Within r2SCAN+U shifted to the HSE06 gap, RaCoO<sub>2</sub>Br (Cmcm) is found to have a refractive index at long wavelengths of 1.85, an electronic permittivity of 3.42, a refractive index at 589 nm of 1.90, a birefringence at long wavelengths of 0.240, a birefringence at 589 nm of 0.279 and a Abbe number of 24.

Within r2SCAN shifted to the HSE06 gap, hexagonal LiZnSb (P63mc) is found to have a refractive index at long wavelengths of 3.69, an electronic permittivity of 13.6, a refractive index at 589 nm of 4.52, a birefringence at long wavelengths of 0.115, a birefringence at 589 nm of 0.240 and an onset of direct absorption at 1 per μm of 1.54 eV.

Within r2SCAN+rVV10 shifted to the HSE06 gap, the rubidium magnesium phosphide RbMgP (P4/nmm) is found to have a refractive index at long wavelengths of 2.42, an electronic permittivity of 5.84, a refractive index at 589 nm of 2.66, a birefringence at long wavelengths of 0.035, a birefringence at 589 nm of 0.065 and an onset of direct absorption at 1 per μm of 2.51 eV.

Within r2SCAN+U shifted to the HSE06 gap, rhombohedral Am1 Ce3 O14 Zr4 (R-3m) is found to have a refractive index at long wavelengths of 2.02, an electronic permittivity of 4.06, a refractive index at 589 nm of 2.09, a birefringence at long wavelengths of 0.029, a birefringence at 589 nm of 0.064 and an onset of direct absorption at 1 per μm of 2.51 eV.

Within r2SCAN+rVV10 shifted to the HSE06 gap, the sodium indium protactinium selenide NaIn<sub>2</sub>PaSe<sub>4</sub> (P2/m) is found to have a refractive index at long wavelengths of 2.98, an electronic permittivity of 8.89, a refractive index at 589 nm of 3.56, a birefringence at long wavelengths of 0.565, a birefringence at 589 nm of 0.909 and an onset of direct absorption at 1 per μm of 1.55 eV.

RbGaMo2O8 (P-3m1) was studied in r2SCAN shifted to the HSE06 gap, where its refractive index at long wavelengths equals 1.83, its electronic permittivity equals 3.36, its refractive index at 589 nm equals 1.87, its birefringence at long wavelengths equals 0.030, its birefringence at 589 nm equals 0.032 and its Abbe number equals 31.

Within r2SCAN shifted to the HSE06 gap, vimsite (calcium metaborate dihydrate) is found to have a refractive index at long wavelengths of 1.60, an electronic permittivity of 2.55, a refractive index at 589 nm of 1.61, a birefringence at long wavelengths of 0.014, a birefringence at 589 nm of 0.014 and a Abbe number of 88. In experiments on it, the refractive index is 1.585 (vimsite, at 589 nm, least principal value).

Within r2SCAN shifted to the HSE06 gap, AgCrS2 (R3m) is found to have a refractive index at long wavelengths of 2.90, an electronic permittivity of 8.42, a refractive index at 589 nm of 3.30, a birefringence at long wavelengths of 0.077, a birefringence at 589 nm of 0.089 and an onset of direct absorption at 1 per μm of 2.57 eV.

V9S8 (P1) was studied in r2SCAN shifted to the HSE06 gap, where its refractive index at long wavelengths equals 4.42, its electronic permittivity equals 19.5, its refractive index at 589 nm equals 3.82, its birefringence at long wavelengths equals 1.163, its birefringence at 589 nm equals 0.087 and its onset of direct absorption at 1 per μm equals 0.78 eV.

SrCaHgPb intermetallic (F-43m) was studied in r2SCAN shifted to the HSE06 gap, where its refractive index at long wavelengths equals 8.58, its electronic permittivity equals 73.6, its refractive index at 589 nm equals 1.42, its onset of direct absorption at 1 per μm equals 0.37 eV, its computed onset above band gap equals 0.04 eV and its onset of direct absorption at 10 per μm equals 0.48 eV.

Within r2SCAN+rVV10 shifted to the HSE06 gap, prilocaine (C<sub>13</sub>H<sub>20</sub>N<sub>2</sub>O) (P-1) is found to have a refractive index at long wavelengths of 1.68, an electronic permittivity of 2.82, a refractive index at 589 nm of 1.70, a birefringence at long wavelengths of 0.138, a birefringence at 589 nm of 0.150 and a Abbe number of 43.

lanthanum gallium silicate (La<sub>3</sub>Ga<sub>5</sub>SiO<sub>14</sub>) (P3) was studied in r2SCAN shifted to the HSE06 gap, where its refractive index at long wavelengths equals 1.87, its electronic permittivity equals 3.48, its refractive index at 589 nm equals 1.89, its birefringence at long wavelengths equals 0.008, its birefringence at 589 nm equals 0.008 and its Abbe number equals 47. Experiment gives La3Ga5SiO14 (P321) a size of the birefringence of 0.0112 (at 589.3 nm, optically positive, prism goniometry). Experiment gives La3Ga5SiO14 (langasite, P321) a refractive index of 1.921 (single crystal, at 589 nm, greatest principal value).

Within r2SCAN+U shifted to the HSE06 gap, cobalt(II) tantalate (CoTa<sub>2</sub>O<sub>6</sub>) (P4<sub>2</sub>/mnm) is found to have a refractive index at long wavelengths of 2.21, an electronic permittivity of 4.87, a refractive index at 589 nm of 2.28, a birefringence at long wavelengths of 0.070, a birefringence at 589 nm of 0.069 and a Abbe number of 23.

the barium bismuth protactinium oxide Ba<sub>2</sub>BiPaO<sub>6</sub> (Fm-3m) was studied in r2SCAN shifted to the HSE06 gap, where its refractive index at long wavelengths equals 2.09, its electronic permittivity equals 4.37, its refractive index at 589 nm equals 2.15, its Abbe number equals 26, its onset of direct absorption at 1 per μm equals 4.60 eV and its computed onset above band gap equals 0.99 eV.

the lanthanum silver cadmium fluoride LaAgCdF<sub>6</sub> (P4<sub>2</sub>nm) was studied in r2SCAN shifted to the HSE06 gap, where its refractive index at long wavelengths equals 1.52, its electronic permittivity equals 2.32, its refractive index at 589 nm equals 1.54, its birefringence at long wavelengths equals 0.026, its birefringence at 589 nm equals 0.027 and its Abbe number equals 63.

KBe<sub>2</sub>AsH<sub>2</sub> (Cmcm) was studied in r2SCAN shifted to the HSE06 gap, where its refractive index at long wavelengths equals 2.12, its electronic permittivity equals 4.51, its refractive index at 589 nm equals 2.22, its birefringence at long wavelengths equals 0.133, its birefringence at 589 nm equals 0.166 and its Abbe number equals 16.

the cesium bismuth magnesium iodide CsBiMgI<sub>6</sub> (P312) was studied in r2SCAN shifted to the HSE06 gap + spin-orbit coupling, where its refractive index at long wavelengths equals 2.14, its electronic permittivity equals 4.60, its refractive index at 589 nm equals 2.42, its birefringence at long wavelengths equals 0.085, its birefringence at 589 nm equals 0.176 and its onset of direct absorption at 1 per μm equals 2.52 eV.

the sodium thallium manganese oxide Na<sub>2</sub>Tl<sub>2</sub>MnO<sub>6</sub> (C2/m) was studied in r2SCAN shifted to the HSE06 gap, where its refractive index at long wavelengths equals 2.21, its electronic permittivity equals 4.90, its refractive index at 589 nm equals 2.36, its birefringence at long wavelengths equals 0.342, its birefringence at 589 nm equals 0.434 and its onset of direct absorption at 1 per μm equals 2.94 eV.

Ba2BN2Cl (I4132) was studied in r2SCAN shifted to the HSE06 gap, where its refractive index at long wavelengths equals 1.93, its electronic permittivity equals 3.74, its refractive index at 589 nm equals 1.99, its Abbe number equals 24, its onset of direct absorption at 1 per μm equals 4.19 eV and its computed onset above band gap equals 0.30 eV.

Within r2SCAN shifted to the HSE06 gap, c-trihafnium tetranitride is found to have a refractive index at long wavelengths of 3.03, an electronic permittivity of 9.19, a refractive index at 589 nm of 3.22, an onset of direct absorption at 1 per μm of 2.93 eV, a computed onset above band gap of 0.98 eV and an onset of direct absorption at 10 per μm of 3.61 eV.

Ag<sub>3</sub>In(PO<sub>4</sub>)<sub>2</sub> (C2/m) was studied in r2SCAN shifted to the HSE06 gap, where its refractive index at long wavelengths equals 1.84, its electronic permittivity equals 3.40, its refractive index at 589 nm equals 1.87, its birefringence at long wavelengths equals 0.016, its birefringence at 589 nm equals 0.017 and its Abbe number equals 40.

CoGa2TeO6 (C2/c) was studied in r2SCAN+U shifted to the HSE06 gap, where its refractive index at long wavelengths equals 2.05, its electronic permittivity equals 4.19, its refractive index at 589 nm equals 2.10, its birefringence at long wavelengths equals 0.099, its birefringence at 589 nm equals 0.112 and its Abbe number equals 25.

Within r2SCAN shifted to the HSE06 gap, NiSi64 (R-3m) is found to have a refractive index at long wavelengths of 3.42, an electronic permittivity of 11.7, a refractive index at 589 nm of 3.92, a birefringence at long wavelengths of 0.036, a birefringence at 589 nm of 0.066 and an onset of direct absorption at 1 per μm of 1.78 eV.

Within r2SCAN shifted to the HSE06 gap, strontium metavanadate (SrV<sub>2</sub>O<sub>6</sub>) (C2/m) is found to have a refractive index at long wavelengths of 1.94, an electronic permittivity of 3.78, a refractive index at 589 nm of 2.00, a birefringence at long wavelengths of 0.131, a birefringence at 589 nm of 0.130 and a Abbe number of 24.